Calculated properties

compound  space group  case  experiment  method  remark  result
CaAu2  I4/mmm  wavelength: 633, thickness: 10  -  DFT (PBEsol)  -  lowest plasma energy Ep over electric-field directions 4.37 eV; ratio of the two largest principal plasma energies (smaller/larger) 0.75; width of the transparency window above the lowest plasmon 0.00 eV; reflectance at 633 nm 68 %; Q_LSP (−ε′/ε″) at 633 nm 0.35; color coordinate L* 86
Sr2Th3Pa2O13  R3m, #160  -  -  DFT (r2SCAN)  -  ρ 8.65 g/cm^3; E_coh 7.42 eV/atom
BaMgSn3  I4mm, #107  -  -  DFT (r2SCAN)  -  atomic volume 31 Å³ per atom
AcTeBr  P4/nmm  -  -  r²SCAN, at 300 K with vibrations  -  mean atomic volume at T = 300 K (r²SCAN, lattice vibrations included) 34.05 Å³ per atom
CeCd2O2F4  P-3m1, #164  -  -  r²SCAN+rVV10  -  formation energy per atom -2.8 eV/atom
NbC  P63/mmc  -  -  LAK  -  D(E) averaged from about 0.2 eV below to about 0.2 eV above EF 0.441 states/eV per atom; average vF 6.063 10⁵ m/s
geikielite (magnesium titanate)  R-3, #148  -  -  revPBE  doubtful  electron effective mass m* 3.88 m0
KH  Fm-3m  -  formation enthalpy = -14 kcal/mol, or -0.304 eV/atom  DFT (r2SCAN)  -  formation energy per atom -0.3 eV/atom
vacancy-ordered double perovskite cesium tellurium bromide  -  element: Br  -  DFT (r2SCAN)  -  main component Vzz of the bromine EFG tensor 37.20 10²¹ V/m²; asymmetry parameter of the electric field gradient at the bromine site 0.00; ⁷⁹Br NQCC 277.7 MHz; ν_NQR(⁷⁹Br) 138.8 MHz
2H-silver cobalt oxide  P6_3/mmc, #194  -  -  DFT (PBEsol)  -  ρ 7.718 g/cm^3; mean NN distance 1.948 Å; unit-cell edge length a 2.843 Å; cell parameter along the c axis 12.22 Å; average distance from the Co site to its 6 nearest neighbors 1.895 Å
cubic perovskite rubidium calcium hydride  -  -  -  DFT (PBE)  -  ρ 2.28 g/cm^3; E_coh 2.28 eV/atom
NiAlF5  Immm, #71  -  -  r²SCAN+U  -  ρ 3.78 g/cm^3; decomposition energy ΔEd (compound minus competing phases) 66 meV per atom
ScOBr  Pmmn  -  -  DFT (r2SCAN)  -  electron effective mass m* 1.77 m0
KAg2NbS4  I-42m, #121  gap: own, wavelength: 589, thickness: 500  -  PBE with independent particles and PBE's gap, at 589 nm  -  real part of the complex refractive index at 589 nm 2.83; birefringence (λ = 589 nm) 1.071
NbGa3  I4/mmm  -  volume = 15.65 Å³/atom (293 K, diffraction)  DFT (LDA)  -  atomic volume 15 Å³ per atom
LaRu2GeSi  I4mm  -  -  DFT (PBEsol)  -  lowest principal resistivity ρ_min at 300 K (phonon scattering only) 9.37 μΩ cm; resistivity anisotropy ρ_max/ρ_min 2.82; ρph(77 K) from Ziman's resistivity formula 2.59 μΩ cm; relative temperature coefficient of the electron-phonon resistivity, d(ln ρ)/dT, at 300 K 0.37 % per K; Drude scattering time τ at 300 K 16.9 fs; PBEsol plasma energy 4.20 eV